DFT results

Lu2ZrSb2 (P4/nmm) by r²SCAN+rVV10 → atomic volume 26 A^3/atom
Pt4SbTe3Cl (R-3m) by r2SCAN → atomic volume 28 A^3/atom
antifluorite rubidium selenide by GW (G0W0 from PBE) → calculated bandgap 3.3 eV
Yb2InGe2 (P4/mbm) by the Hubbard-I limit (on PBEsol, with multiplets scaled to measurement) → f-ion valence in the Hubbard-I approximation 3, valence-band-to-f charge-transfer energy in the Hubbard-I approximation 0.0 eV
Li2TiF6 (P42/mnm) by r2SCAN → ρ 3.08 g/cm3, formation energy with respect to competing phases -52 meV/atom, E_coh 4.96 eV per atom
Co2TeSe (P-6m2) by r²SCAN+rVV10 → formation enthalpy -0.1 eV per atom
CsTl7(TeO3)4 (P1) by G0W0 from r²SCAN (with r²SCAN's spin-orbit coupling added) → calculated lowest direct G₀W₀ quasiparticle gap including SOC 3.77 eV, calculated minimum direct gap minus fundamental gap from G0W0 with spin-orbit coupling 0.02 eV
Mn2IrPd (P4/mmm) by PBE (remark: doubtful) → density of electronic states g(E) within roughly 0.4 eV on either side of the Fermi level 0.994 states/eV per atom
Th2AgAuIn2 (P63mc) by r2SCAN → formation enthalpy -0.5 eV per atom
AlBP2 (P3m1) by PBEsol → lowest q = 0 optical phonon frequency ν_opt (minus sign if imaginary) 120.1 cm⁻¹
NbOSBr (C2/m) by r²SCAN+rVV10 → formation enthalpy -1.6 eV per atom
zinc-blende cobalt(II) selenide by r²SCAN+rVV10 → ρ 5.54 g/cm3, E_coh 4.12 eV per atom; vs measured: CoSe (P63/mmc): density = 7.65 g/cm³ (288 to 298 K), cohesive energy = 721 kJ/mol (heats of formation)
MgInCl3 (P63/mmc) by HSEsol → total magnetic moment per atom 0.0 μB per atom
MgAu2Ga (P63/mmc) by r2SCAN → calculated bandgap 0.0 eV
Ti3AuO (Pm-3m) by r²SCAN+rVV10 → maximum local magnetic moment 0.40 Bohr magnetons, saturation magnetisation μ_0M_s 0.32 T, Fermi-level spin polarization magnitude 56 %, energy of the lowest non-ferromagnetic order relative to the ferromagnetic state 15 meV per magnetic atom
Ti7O10 (Cm) by r²SCAN+U → formation enthalpy -3.0 eV per atom
Cs2RbI3 (P-3m1) by PBEsol → atomic volume 45 A^3/atom
BaI2Cl4 (I4/mmm) by r2SCAN → total magnetic moment per atom 0.0 μB per atom
Sc2GaN3 (I4/mmm) by PBEsol → calculated bandgap 0.3 eV
KTiS2 (P-3m1) by RPBE → formation enthalpy -1.2 eV per atom
rock-salt tin(II) telluride (Fm-3m) by rSCAN → atomic volume 32 A^3/atom; vs measured: volume = 31.45 Å³/atom (diffraction)
bismuth phosphide (BiP) (P63mc) by r2SCAN → atomic volume 28 A^3/atom
Nb2HfC (P63/mmc) by r2SCAN → atomic volume 16 A^3/atom
FeSeI (I212121) by r2SCAN → calculated direct band gap 0.88 eV